Simulation summary

Crystal & Space group & System & Functional & Volume [Å³ per atom] & expt. \\
\hline
ZnSnSiO₅ & P2₁/c, monoclinic & - & r2SCAN+rVV10 & 12.3 & - \\
D022 Pd₃In & - & uniaxial strain ε = -3% along [100] & r²SCAN & 16.0 & - \\
cubic Laves phase NbCr₂ & - & - & r2SCAN+rVV10 & 13.7 & volume 14.13 Å³/atom (diffraction) \\
BaPtTeO₆ & P312, trigonal & - & r²SCAN & 15.5 & - \\
Na₂BaHfF₈ & P2/m, monoclinic & - & r²SCAN & 15.7 & - \\
NiTi₂Te₅ & Pm, monoclinic & - & r2SCAN+rVV10 & 25.5 & - \\
NiIrSi & Pnma, orthorhombic & - & r²SCAN & 12.2 & - \\
SrYON & Pbcm & - & r²SCAN & 18.6 & - \\
KMnBr₃ & Pnma, orthorhombic & - & r2SCAN+U+rVV10 & 28.0 & - \\
YFeGa & P4/nmm, tetragonal & (110) in-plane biaxial strain of -2% & rMS-RPBEl & 18.5 & - \\
Y₂CoPd₃ & R-3m, rhombohedral & - & MACE-MPA-0 (machine-learned potential) & 18.5 & - \\
FrKLuAgCl₆ & F-43m, cubic & - & PBEsol & 28.6 & - \\
UI₃Br & Cmcm, orthorhombic & - & r2SCAN+rVV10 & 43.4 & - \\
Sr₃RhSb₂ & Pnma, orthorhombic & - & r2SCAN+rVV10 & 31.2 & - \\
TiWCo₅RhAl₄ & Pmmm, orthorhombic & - & MACE-MPA-0 (machine-learned potential) & 12.7 & - \\
Ti₄ReSe₈ & C2/m, monoclinic & - & PBEsol & 19.4 & - \\
Mg6IrZn & I4/mmm & - & r²SCAN & 18.7 & - \\
KAgHfTe₃ & P2₁/m, monoclinic & - & r2SCAN+rVV10 & 30.3 & - \\
MnNi₂In₃ & P4/mmm, tetragonal & at a pressure of 1.5 GPa & r²SCAN & 15.9 & - \\
In₄Al₃As₂Sb₅ & R3m, rhombohedral & - & CAM-B3LYP & 30.5 & - \\
AuBr₂ & P-1, triclinic & - & r2SCAN+rVV10 & 28.3 & - \\
Hf₂FeCu & P4/mmm, tetragonal & - & MACE-MPA-0 (machine-learned potential) & 16.3 & - \\
Zr₄GaCdC₂ & P-6m2, hexagonal & - & r²SCAN & 17.7 & - \\
Co4NiAl5 & P4/mmm & - & r²SCAN & 11.5 & - \\
In4Al2NSb3As2 & Pm & - & PET-OMat-S (machine-learned potential) & 27.9 & - \\
Pt₂S₃ (platinum sesquisulfide) & R-3m, rhombohedral & - & r2SCAN+rVV10 & 18.0 & - \\
Ba5Al5Ge & P-6m2 & - & r²SCAN & 31.5 & - \\
Tl₂HgVCl₆ & I4/m, tetragonal & - & r2SCAN+U+rVV10 & 25.6 & - \\
ordered Mo₀.₅W₀.₅Al₅ & P312, trigonal & superlattice with a 1 + 1 repeat & PBEsol & 15.1 & - \\
LaAlGe₂ & P-3m1, trigonal & - & PBEsol & 22.4 & - \\
VHf₂TaSi₄ & Pmmm, orthorhombic & at a pressure of 6 GPa & PBEsol & 14.9 & - \\
Rb2Na2SeTe & P4mm & - & PET-MAD-S 1.6 (machine-learned potential) & 33.9 & - \\